* NaClO₃ [P2₁3]: optB88-vdW enthalpy of formation -0.80 eV atom⁻¹ [measured: formation enthalpy -365.8 kJ/mol (298 K)]
* B2 AgSc [Pm3̄m]: BLYP enthalpy of formation -0.33 eV atom⁻¹ [measured: formation enthalpy -52.5 kJ/mol]
* Na2InBS4 [I-4]: r²SCAN enthalpy of formation -0.94 eV atom⁻¹
* TiSi2-type TiGe₂: r²SCAN enthalpy of formation -0.39 eV atom⁻¹
* Ga₂ZnTi₉ [P4/mmm]: r²SCAN enthalpy of formation -0.27 eV atom⁻¹
* K₃CmV₂O₈ [P2₁/m]: r²SCAN enthalpy of formation -2.75 eV atom⁻¹
* AlInBaTe₄ [P4/nbm]: r²SCAN enthalpy of formation -1.03 eV atom⁻¹
* La₄S₂TeSeH₄ [C2/m]: mBEEF enthalpy of formation -1.62 eV atom⁻¹
* ordered Hf₁.₅Zr₀.₅NTe [P3m1]: r²SCAN enthalpy of formation -1.16 eV atom⁻¹
* In₂Au [I4/mcm]: WC enthalpy of formation -0.17 eV atom⁻¹ [measured: In2Au (Fm-3m): formation enthalpy -18 kcal/mol (298.15 K)]
* GaTa₄C₃ [P6₃/mmc]: r²SCAN enthalpy of formation -0.66 eV atom⁻¹
* ZrCaO₃ [R3̄]: r²SCAN enthalpy of formation -3.58 eV atom⁻¹ [measured: ZrCaO3 (Pnma): formation enthalpy -1766.9 kJ/mol, or -3.6625 eV/atom (298 K)]